Computed values

BaCuBi in P63/mmc, No. 194 by r²SCAN+rVV10 => bulk elastic modulus 45 GPa
Ni2PdPtTe6 in R3, No. 146 by r2SCAN => Ni 3d orbital occupancy per atom 8.9, Ni 3d-band center vs. EF (occupied states) -2.14 eV, Pd 4d orbital occupancy per atom 9.2, Pd 4d-band center vs. EF (occupied states) -3.68 eV, Pt 5d orbital occupancy per atom 8.9, Pt 5d-band center vs. EF (occupied states) -4.08 eV
Ba8Sr2Ga in C2/m by r2SCAN => calculated band gap 0.00 eV
L12 FeNi3 by PBE0 => isotropic shear modulus 101 GPa, E_iso 257 GPa, Poisson's ratio (polycrystalline average) 0.269, C11 260 GPa, C12 149 GPa, C13 149 GPa; vs experiment: C11 250.8 GPa (rectangular parallelepiped resonance), C12 148 GPa (298 K)
KC in Immm, No. 71 by HSE06 => calculated Eg (direct) 4.548 eV
MgTiGa2 in P4/mmm, No. 123 by RPA@r²SCAN => ΔEf -0.35 eV atom⁻¹
MnCu4Zn3 in R-3m, No. 166 by r2SCAN => net magnetization 0.00 μB per atom
RhIn2 in I4/mcm, No. 140 by N12 => ΔEf -0.38 eV atom⁻¹
Rb2CuAlP2 in Ibam, No. 72 by r²SCAN+rVV10 => c-axis electron effective mass 0.23 m_0, a-axis electron effective mass 0.28 m_0, electron effective mass me* along the b direction 1.6 m_0
VFePt in Cmcm, No. 63 by r2SCAN => DOS at EF with SOC 0.63 per eV per atom, cohesive energy with SOC 5.17 eV atom⁻¹
RbH3Te in Pnnm, No. 58 by r2SCAN => Rb 4p orbital occupancy per atom 6.0, occupied Rb 4p band center relative to the valence band maximum -11.71 eV, H 1s orbital occupancy per atom 1.0, occupied H 1s band center relative to the valence band maximum -7.12 eV, Te 5s orbital occupancy per atom 1.9, occupied Te 5s band center relative to the valence band maximum -10.10 eV
Ti3NbPd in C2/m, No. 12 by r2SCAN => spectral width of the hyperbolic regime 0.00 eV, mean ε2 over 800–2500 nm (interband only, no Drude term) 59
K2S2O5 in P21/m, No. 11 by r2SCAN => ΔEf -1.70 eV atom⁻¹; vs experiment: formation enthalpy -362.6 kcal/mol (298 K)
TiRu3O8 in Immm, No. 71 by r2SCAN => C11 387 GPa, C12 194 GPa, C13 200 GPa, C22 501 GPa, C23 35.3 GPa, C33 547 GPa
ScIrGe2 in Immm, No. 71 by r2SCAN => DOS at EF with SOC 0.35 per eV per atom
MnRu6Ga5 in Cmmm, No. 65 by r2SCAN => calculated band gap 0.00 eV
ordered Ba0.5Sr0.5I2 in R-3m, No. 166 by vdW-DF3-opt1 => largest normal-mode wavenumber at the simulation cell's Brillouin-zone center 99.11 cm-1
film of Ta (110) on Mg2SiO4 (100) (olivine structure) by r²SCAN+rVV10 (remark: this method failed its lab check) => separation work 1.17 J/m^2, work of adhesion (limited to the metal's work of cohesion) 1.17 J/m^2, θc 126 degrees
cubic gallium monophosphide, at the r2SCAN geometry by an optimally tuned hybrid with spin-orbit coupling => calculated band gap 2.31 eV; vs experiment: band gap 2.3 eV (zincblende, 300 K)
MnIrZnGa in F-43m by r²SCAN+SOC => Mn orbital magnetic moment (spin quantization axis along a) 0.030 Bohr magnetons, Ir orbital magnetic moment (spin quantization axis along a) 0.011 Bohr magnetons, Ga orbital magnetic moment (spin quantization axis along a) 0.002 Bohr magnetons
V3Rh2 in C2/c, No. 15 by r2SCAN (remark: doubtful) => c-axis lattice parameter 6.251 Å
diamond cubic elemental silicon in Fd-3m, No. 227, Sn-vacancy complex by HSE06 => μ_spin(q = +1) 1 Bohr magnetons, μ_spin(q = 0) 2 Bohr magnetons, μ_spin(q = -1) 1 Bohr magnetons, μ_spin(q = -2) 0 Bohr magnetons
Fe3RhAs4 in Pm, No. 6 by r2SCAN => volume scaling exponent of the magnetic moment 2.56, bulk modulus under hydrostatic loading 90.7 GPa
wurtzite aluminium nitride in P63mc, No. 186, complex formed by a H interstitial defect and interstitial N by PBE0 => pair binding energy (H_i[+1] + N_i[+1] -> (H_i–N_i)[+2], energy cost of separating the pair) -0.28 eV, pair binding energy (H_i[+1] + N_i[0] -> (H_i–N_i)[+1], energy cost of separating the pair) 1.54 eV, pair binding energy (H_i[+1] + N_i[-1] -> (H_i–N_i)[0], energy cost of separating the pair) 2.35 eV, pair binding energy (H_i[-1] + N_i[-1] -> (H_i–N_i)[-2], energy cost of separating the pair) -0.02 eV